Q: What does HSE06+BSE give for Sc$_3$O$_4$Br [P4/mmm, #123] (with the lattice vectors of Lu$_3$O$_4$Br)?
A: The ground-state direct-exciton binding energy is 0.539 eV and the BSE refractive index at 589 nm is 2.176.

Task: estimate the HSE06+BSE result for SrBr2 [R-3m].
Answer: ground-state direct-exciton binding energy 0.622 eV, lowest optically allowed excitonic transition energy 4.853 eV and BSE refractive index at 589 nm 1.853

Q: What does HSE06+BSE give for ScHfTaO6 [P42nm]?
A: The ground-state direct-exciton binding energy is 0.504 eV and the BSE refractive index at 589 nm is 2.244.

Q: What does HSE06+BSE give for Li$_6$PO$_5$I [F$\bar{4}$3m, #216]?
A: The ground-state direct-exciton binding energy is 0.945 eV, the lowest optically allowed excitonic transition energy is 5.955 eV and the BSE refractive index at 589 nm is 1.840.

Task: estimate the HSE06+BSE result for K$_2$TlPO$_4$ [Imm2, #44] (ε$_{biax}$ = +0.75% in the (001) plane).
Answer: ground-state direct-exciton binding energy 0.984 eV, lowest optically allowed excitonic transition energy 4.085 eV and BSE refractive index at 589 nm 1.931

Task: estimate the G0W0+BSE result for Mo3WO12 [Cm] (+2% biaxial strain in the (001) plane).
Answer: ground-state direct-exciton binding energy 0.738 eV and BSE refractive index at 589 nm 2.340

Q: What does HSE06+BSE give for SrHfV$_2$O$_8$ [C2/m, #12] ([001] axis strained uniaxially by +0.75%)?
A: The ground-state direct-exciton binding energy is 1.364 eV, the lowest optically allowed excitonic transition energy is 3.446 eV and the BSE refractive index at 589 nm is 2.032.

Task: estimate the HSE06+BSE result for AlVO4 [Fd-3m].
Answer: ground-state direct-exciton binding energy 1.406 eV, lowest optically allowed excitonic transition energy 3.528 eV and BSE refractive index at 589 nm 2.207

Q: What does G0W0+BSE give for CClN [Pmmn, #59]?
A: The ground-state direct-exciton binding energy is 3.717 eV, the lowest optically allowed excitonic transition energy is 6.865 eV and the BSE refractive index at 589 nm is 1.578.

Q: What does HSE06+BSE give for FrLaS$_2$ [P6$_3$/mmc, #194] (remark: doubtful)?
A: The ground-state direct-exciton binding energy is 0.438 eV and the BSE refractive index at 589 nm is 2.376.

Task: estimate the HSE06+BSE result for TlPF6 [R-3m] (+0.8% biaxial strain in the (0001) plane).
Answer: ground-state direct-exciton binding energy 1.510 eV, lowest optically allowed excitonic transition energy 6.103 eV and BSE refractive index at 589 nm 1.647

Q: What does HSE06+BSE give for Cs$_2$PbZnF$_6$ [Fm$\bar{3}$m, #225]?
A: The ground-state direct-exciton binding energy is 1.181 eV, the lowest optically allowed excitonic transition energy is 5.498 eV and the BSE refractive index at 589 nm is 1.763.

Task: estimate the G0W0+BSE result for cubic BaF2 [Fm-3m] (+0.8% biaxial strain in the (110) plane).
Answer: ground-state direct-exciton binding energy 1.261 eV, lowest optically allowed excitonic transition energy 8.612 eV and BSE refractive index at 589 nm 1.574
Experimentally, unstrained BaF2 (Fm-3m) has a refractive index of 1.4759 (at 546 nm, 293 K).

Q: What does G0W0+BSE give for C2H12F6N6Ti [C2/m] (+1.2% biaxial strain in the (001) plane) (remark: doubtful: the cells may be in different spin or electronic states, so their differences needn't come from the stated change)?
A: The ground-state direct-exciton binding energy is 1.604 eV.

Q: What does HSE06+BSE give for Ge$_3$CO$_8$ [C2, #5]?
A: The ground-state direct-exciton binding energy is 1.467 eV, the lowest optically allowed excitonic transition energy is 4.549 eV and the BSE refractive index at 589 nm is 1.722.

Q: What does HSE06+BSE give for hafnium(IV) silicate [I4$_1$/amd, #141]?
A: The ground-state direct-exciton binding energy is 1.007 eV, the lowest optically allowed excitonic transition energy is 6.156 eV and the BSE refractive index at 589 nm is 2.061.